First-principles data

When NdPdBi$_{2}$ (space group P4/nmm) is calculated with r²SCAN+rVV10 (remark: 4f moments left out), the net magnetic moment μ is 0.00 μ_B/atom.
We ran r2SCAN meta-GGA on Ba$_{2}$OsC$_{2}$ (space group Cmcm) and found that its net magnetic moment μ is 0.00 μ_B/atom.
When Hf$_{2}$GaC (space group R$\bar{3}$m) is calculated with r2SCAN meta-GGA, the net magnetic moment μ is 0.00 μ_B/atom.
When Mo$_{2}$InGaO$_{8}$ (space group Imm2) (sheared by +1.5% between the [001] and [010] axes) is calculated with DFT (PBEsol), the net magnetic moment μ is 0.15 μ_B/atom.
We ran r²SCAN+U on Ra$_{2}$Ni(OH)$_{6}$ (space group P2$_{1}$/c) and found that its net magnetic moment μ is 0.00 μ_B/atom.
When L12 CrPt$_{3}$ (space group Pm$\bar{3}$m) is calculated with HISS, the net magnetic moment μ is 0.65 μ_B/atom. Experimentally, it has a net moment of 0.63 μB/atom (from the magnetisation, on an annealed alloy).
We ran r2SCAN meta-GGA on Pd(BF4)F (space group P4/n) and found that its net magnetic moment μ is 0.00 μ_B/atom.
We ran r²SCAN+rVV10 on SnReSe$_{4}$ (space group P2/m) and found that its net magnetic moment μ is 0.23 μ_B/atom.
We ran r2SCAN meta-GGA on MoFe14Ge (space group Cmmm) and found that its net magnetic moment μ is 2.19 μ_B/atom.
When TiCo (space group Pm$\bar{3}$m) is calculated with HSE12s (remark: doubtful), the net magnetic moment μ is 0.44 μ_B/atom.
We ran r²SCAN+U on Cs$_{2}$LiFe(AsO$_{4}$)$_{2}$ (space group Pc) and found that its net magnetic moment μ is 0.00 μ_B/atom.
When NbFe2Rh3 (space group P-62m) is calculated with r2SCAN meta-GGA, the net magnetic moment μ is 0.00 μ_B/atom.